At the r2SCAN meta-GGA level, AlBaO₈V₂ (space group P3̄m1, no. 164) shows a magnetization M of 0.08 μ_B/atom.
At the r2SCAN meta-GGA level, Sc6CuIn3 (space group P21/m) shows a magnetization M of 0.00 μ_B/atom.
At the r2SCAN+U level, Al3VO6 (space group R32) shows a magnetization M of 0.00 μ_B/atom.
According to r2SCAN+rVV10, FeNbTe₂ (space group Pmna, no. 53) has a magnetization M of 0.52 μ_B/atom.
At the HSE06 hybrid DFT level, InNOZn (space group P3m1, no. 156) shows a magnetization M of 0.00 μ_B/atom.
At the r2SCAN meta-GGA level, FePd₈Pt₃ (space group P2/m, no. 10) (in the unit cell of FePt₃Ni₈) shows a magnetization M of 0.48 μ_B/atom.
At the r2SCAN meta-GGA level, Fe₂MoO₆ (space group R3m, no. 160) shows a magnetization M of 0.00 μ_B/atom.
According to PBEsol+SOC, FeSi (space group P21/c) has a magnetization M of 0.40 μ_B/atom. When FeSi (phase not stated) is measured, the saturation moment per atom is 0.1 μB (5 K, disordered alloy, per Fe atom, magnetisation measurements).
At the r2SCAN+rVV10 level, ordered W₈.₅Mo₁.₅S₁₉ (space group Imm2, no. 44) shows a magnetization M of 0.00 μ_B/atom.
According to r2SCAN+rVV10, GeInSe (space group R3̄m, no. 166) has a magnetization M of 0.00 μ_B/atom.
According to r2SCAN meta-GGA, Ag₄EuSb₂ (space group R3̄m, no. 166) has a magnetization M of 0.99 μ_B/atom. As measured, it has a saturation moment per atom of 0.9857 μB (trigonal CaCu4P2-type, single crystal, in a saturating field, 2 K, VSM magnetisation).
At the r2SCAN meta-GGA level, SrMo2O7 (space group P21/c) shows a magnetization M of 0.00 μ_B/atom.
According to r2SCAN meta-GGA, Fe₂Ge₂La (space group I4/mmm, no. 139) has a magnetization M of 1.09 μ_B/atom.
According to r2SCAN+U, BiMnAlO5 (space group Pbam) has a magnetization M of 0.00 μ_B/atom.
At the r2SCAN meta-GGA level, Be₂GeN₄Zr (space group I4̄2m, no. 121) shows a magnetization M of 0.00 μ_B/atom.
At the r2SCAN meta-GGA level, perovskite CaH₃Ni shows a magnetization M of 0.00 μ_B/atom.
At the r2SCAN+U level, Ba₃Cu₃O₁₂Sc₄ (space group I4/mcm, no. 140) (remark: the magnetic order is undecided) shows a magnetization M of 0.14 μ_B/atom.
At the r2SCAN+rVV10 level, Sc4IrTe (space group Pnma) shows a magnetization M of 0.00 μ_B/atom.
At the r2SCAN meta-GGA level, ClO₄PPb₂ (space group P2₁/c, no. 14) shows a magnetization M of 0.00 μ_B/atom.
At the r2SCAN meta-GGA level, ZrNb3V7Mo (space group R3m) shows a magnetization M of 0.06 μ_B/atom.
According to r2SCAN+rVV10, Nb3SbS6 (space group P-1) (remark: the magnetic order is undecided) has a magnetization M of 0.00 μ_B/atom.
According to r2SCAN-L, Mn₂WZn (space group P4/mmm, no. 123) has a magnetization M of 0.80 μ_B/atom.
According to r2SCAN meta-GGA, Cr₈CuGa₃Se₁₆ (space group P4̄m2, no. 115) has a magnetization M of 0.91 μ_B/atom.
According to r2SCAN meta-GGA, BaHfKO₆Ta (space group F4̄3m, no. 216) has a magnetization M of 0.00 μ_B/atom.
At the r2SCAN meta-GGA level, AgCo₂Sc (space group P4/mmm, no. 123) shows a magnetization M of 0.50 μ_B/atom.
According to r2SCAN+U, Ni6(P3O10)(P2O7)2 (space group P21/m) (remark: the magnetic order is undecided) has a magnetization M of 0.32 μ_B/atom.
At the HSE06 hybrid DFT level, Ba₂HfO₄ (space group I4/mmm, no. 139) shows a magnetization M of 0.00 μ_B/atom.
At the DFT (PBEsol) level, Br₅NiRb₂ (space group I4mm, no. 107) shows a magnetization M of 0.12 μ_B/atom.
According to r2SCAN+rVV10, GaIn₂ (space group C2/m, no. 12) has a magnetization M of 0.00 μ_B/atom.
At the r2SCAN meta-GGA level, F₆NaPuRb (space group P3̄1c, no. 163) shows a magnetization M of 0.44 μ_B/atom.
According to r2SCAN+U, CrMgO₅P (space group C2/c, no. 15) has a magnetization M of 0.00 μ_B/atom.
At the DFT (PBEsol) level, Ta2Fe3Al (space group P4/mmm) shows a magnetization M of 0.16 μ_B/atom.